Computed values

We ran r2SCAN meta-GGA on Zr₆PdZn in Pm3̄ and found that its volume is 20.6 Å³ per atom.
When ordered Mo₀.₂₅W₀.₇₅Se₁.₇₅Te₀.₂₅ in P3m1 is calculated with rev-vdW-DF2, the volume is 21.6 Å³ per atom.
When In₂Al₅P₃Sb₄ in R3m is calculated with HSE06 hybrid DFT, the volume is 26.8 Å³ per atom.
We ran r2SCAN+rVV10 on C₁₃H₁₀F₂N₂O₃ in P1̄ and found that its volume is 9.7 Å³ per atom.
When Pt₂NiAl in P4/mmm is calculated with r2SCAN meta-GGA, the volume is 13.5 Å³ per atom.
We ran r2SCAN meta-GGA on BaGaN in Cm and found that its volume is 24.0 Å³ per atom.
We ran DFT (PBEsol) on sinoite (disilicon dinitride oxide) (-1.6% biaxial strain in the (100) plane) and found that its volume is 11.7 Å³ per atom. As measured, unstrained Si2N2O (Cmc21) has a volume of 11.82 Å³/atom (diffraction).
We ran rev-vdW-DF2 on Ta2Te3 in C2/m and found that its volume is 26.2 Å³ per atom. In experiments on Ta2Te3 (C2/m), the volume is 25.83 Å³/atom (diffraction).
When CoMn₅Se₁₂ in C2/m is calculated with r2SCAN+rVV10, the volume is 20.6 Å³ per atom.
We ran OFR2 on Ni₄Mg₃In₅ in P4̄3m and found that its volume is 18.8 Å³ per atom.
We ran r2SCAN+rVV10 on BaFe₂Se₃ in Pm and found that its volume is 24.7 Å³ per atom. Experiment gives BaFe2Se3 (Pnma) a volume of 25.21 Å³/atom (300 K, diffraction).
We ran r2SCAN meta-GGA on TaVP₄ in Cm and found that its volume is 14.8 Å³ per atom.